Simulation summary

monoclinic BaCuN in C2/c / DFT-r2SCAN / small-sphere absorption in water over the 400–700 nm range: 12 μm²/μm³ / small-sphere absorption in water over the 700–1350 nm range: 3.4 μm²/μm³
Ti3GeO8 in C222 / HSE06 with spin-orbit coupling where it matters, over all directions / average electron effective mass: 0.98 m_0
orthorhombic HfZrPd2 in Pmc21 / DFT-r2SCAN / EFG tensor eigenvalue V_zz for Hf: 14.9 ×10²¹ V/m² / hafnium electric field gradient (EFG) asymmetry parameter: 0.98 / unsigned quadrupole coupling constant (QCC) of Hf: 1210 MHz / position of the highest-frequency peak in the hafnium NQR spectrum: 233 MHz / EFG tensor eigenvalue V_zz for Zr: 6.68 ×10²¹ V/m² / zirconium electric field gradient (EFG) asymmetry parameter: 0.66
tetragonal CdBeS2 in I-42d, at a temperature of 600 K / DFT-r2SCAN / lattice thermal conductivity κ_L in the a direction: 4.3 W/(m·K) / κ_lat (b axis): 4.3 W/(m·K) / lattice thermal conductivity along the c axis: 3.2 W/(m·K)
monoclinic NaYO2(001) surface in C2/c / DFT-r2SCAN / surface ionization energy: 4.5 eV
tetragonal BaAuZn2Si in I4mm / r²SCAN+SOC / ΔE_f: -0.5 eV per atom
cubic SrTiO3(110) covered by cubic MgAg(110) / r²SCAN+rVV10 (remark: this method failed a lab check: work of separation) / work of separation: 1.41 J/m²
rhombohedral CaBi2Se4 in R-3m, electron transport / HSE06+SOC / Seebeck coefficient at 300 K and a carrier concentration of 1e+18 cm⁻³: -299 uV/K / Seebeck coefficient at 300 K and a carrier concentration of 1e+19 cm⁻³: -129 uV/K / Seebeck coefficient at 300 K and a carrier concentration of 1e+20 cm⁻³: -39 uV/K
BaMgPtAg in R3m / DFT-r2SCAN / ⟨V_Bader⟩(Ba): 29.5 Å^3 / ⟨V_Bader⟩(Mg): 8.2 Å^3 / ⟨V_Bader⟩(Pt): 36.9 Å^3 / ⟨V_Bader⟩(Ag): 30.2 Å^3
orthorhombic Ba2CaP2 in Cmcm / r²SCAN+rVV10 / calculated energy band gap: 1.0 eV
TlGdZnSe3 in Cmcm / r²SCAN+rVV10 / calculated min. direct gap: 2.21 eV / calculated SOC-corrected band gap: 2.08 eV
monoclinic Bi3InSn2Se8 in C2/m / r²SCAN+rVV10 / convex hull distance ΔE_hull: 8 meV/atom / cohesive energy: 3.26 eV per atom / mass per unit volume: 6.76 g/cm³ / SOC-corrected formation energy: -0.425 eV per atom; vs observed: density = 6.954 g/cm³ (monoclinic, calculated from X-ray cell)
monoclinic Sc3In3Al2N8 in P2/m / DFT-PBEsol / static dielectric constant κ: 49
alpha-V2O5 in Pmmn / LAK / lattice parameter a: 3.558 Å / length of lattice vector b: 11.583 Å / lattice constant c: 4.359 Å; vs observed: a = 3.564, b = 11.512, c = 4.368 Å (292 K, diffraction, on the paper's own axes)
monoclinic LaZrTe3 in C2/m / r²SCAN+rVV10 / band center ε_5s − E_F of occupied Te states: -11.36 eV / occupation n_5p per Te atom: 4.4 / band center ε_5p − E_F of occupied Te states: -2.99 eV
orthorhombic SiAsSe in Pnna / HSE06+D3 / net spin moment: 0.0 μB per atom